First-principles data

[PBEsol] Sr3V2Se7 in I4/mmm, at 3 GPa: theoretical E_g = 0.00 eV
[r2SCAN] C3 Si16 U20 in P6/mmm: μ_0M = 0.50 T, DOS spin polarization at E_F = 47 %
[r2SCAN] Ag3 La2 Zn2 in Cmcm: Bader volume averaged over La sites = 24.2 Å^3, Bader volume averaged over Ag sites = 25.5 Å^3, Bader volume averaged over Zn sites = 18.2 Å^3
[r²SCAN+rVV10] Ba2 P3 Zn2 in C2/m: Bader volume averaged over Ba sites = 26.4 Å^3, Bader volume averaged over Zn sites = 15.1 Å^3, Bader volume averaged over P sites = 28.8 Å^3
[r²SCAN+rVV10] ordered ZnTe0.5Se0.5 in I-42d: shear modulus μ = 27 GPa, Young's modulus = 71 GPa
[r²SCAN+U shifted to the HSE06 gap] Ce1 Cl2 La1 O2 in P4mm: static refractive index n(0) = 1.92, ε_inf = 3.69, RI at 589 nm = 1.95, zero-frequency electronic birefringence Δn(0) = 0.031, birefringence at 589 nm = 0.032, Abbe number = 51
[r²SCAN+rVV10] Bi2 K2 Pd1 in Cmcm: E above hull = 0.0 meV per atom, cohesive energy E_c = 2.73 eV per atom, crystal density = 6.00 g/cm³, spin-orbit-corrected formation energy per atom = -0.447 eV per atom
[BEEF-vdW] O8 Pd4 Sr1 in R-3m, (0001) plane strained biaxially by +3%, remaining dimensions unchanged: total energy per atom referenced to zero strain = 18.41 meV per atom, ⟨σ_∥⟩ (tension positive) = 6.115 GPa
[r²SCAN with HSE06 band edges] Pt3Te4–germanium (111) interface (remark: this method failed its lab check): barrier height Φ_Bn = 0.77 eV, barrier height Φ_Bp = -0.12 eV
[r²SCAN+U] Cl4 Mn1 Na2 in Pbam: Bader volume averaged over Na sites = 9.6 Å^3, Bader volume averaged over Mn sites = 11.5 Å^3, Bader volume averaged over Cl sites = 31.4 Å^3
[r²SCAN+rVV10] Au1 Ba2 Bi2 Pd1 in P-6m2: elastic stiffness C11 = 99.0 GPa, elastic stiffness C12 = 61.2 GPa, elastic stiffness C13 = 22.7 GPa, elastic stiffness C33 = 61.0 GPa, elastic stiffness C44 = 22.1 GPa
[r2SCAN] CoMo2S4 in C2/c: V_zz at the Co nucleus = 5.97 ×10²¹ V/m², η of the EFG at Co = 0.26, Co NQCC (absolute value) = 60.6 MHz, highest-frequency Co NQR line = 12.9 MHz
[r2SCAN] Ag2 La2 Y1 in P4/mbm: V_zz at the La nucleus = -4.46 ×10²¹ V/m², η of the EFG at La = 0.12, La NQCC (absolute value) = 22.2 MHz, highest-frequency La NQR line = 4.76 MHz, V_zz at the Y nucleus = 0.83 ×10²¹ V/m², η of the EFG at Y = 0.00
[PBEsol] V2CGe in P63/mmc, +1.12% shear strain between [1-100] and [11-20]: theoretical E_g = 0.00 eV; vs observed: unstrained V2CGe (MAX phase, P63/mmc): band gap 0 eV (a metal, no gap)
[revPBE+D3] barium tetratitanate (BaTi4O9) in Pmmn: lattice constant a = 3.796 Å, b = 14.569 Å, lattice constant c = 6.326 Å; vs observed: a = 3.797, b = 14.532, c = 6.294 Å (X-ray powder diffraction, on the paper's own axes)
[SevenNet-0 (machine-learned potential)] Cl6 Rh1 Sr1 in R-3m: bulk elastic modulus = 14 GPa
[vdW-DF2] Eu1 P2 Zn2 in P-3m1: lattice constant a = 4.232 Å, lattice constant c = 7.061 Å; vs observed: a = 4.087 Å (trigonal CaAl2Si2-type, experimental lattice parameter from earlier work)
[r2SCAN] alpha-iron disilicide, -1% [001] uniaxial strain (remark: without LO-TO splitting): highest phonon wavenumber at q = 0 (without LO–TO splitting) = 577 cm^-1
[r2SCAN] Ge2 Ir3 in Cmcm: mean Bader charge on iridium atoms = -0.44 e, mean Bader charge on germanium atoms = 0.67 e
[r²SCAN+U] Li5NiCl8 in Cmmm: b-axis hole effective mass = 6.4 m_0, hole effective mass along the a axis = 15 m_0, c-axis hole mass m_h,c = 20 m_0
[HSE06] Bi4Te3Se3 in Cm: theoretical E_g (direct) = 0.66 eV, theoretical band-gap energy (incl. SOC) = 0.20 eV, theoretical spin-orbit-corrected direct band-gap energy = 0.21 eV
[HISS] C1 Si5 Sn2 in P-42m (remark: without LO-TO splitting): highest phonon wavenumber at q = 0 (without LO–TO splitting) = 595 cm^-1
[r2SCAN] Cu1 Ge2 Y1 in P2_1/m: mean Bader charge on yttrium atoms = 1.68 e, mean Bader charge on copper atoms = -0.24 e, mean Bader charge on germanium atoms = -0.72 e
[r2SCAN] Ga1 Ni1 V1 in I4mm: R(450 nm) = 52 %, R(550 nm) = 54 %, R(633 nm) = 53 %, R(650 nm) = 54 %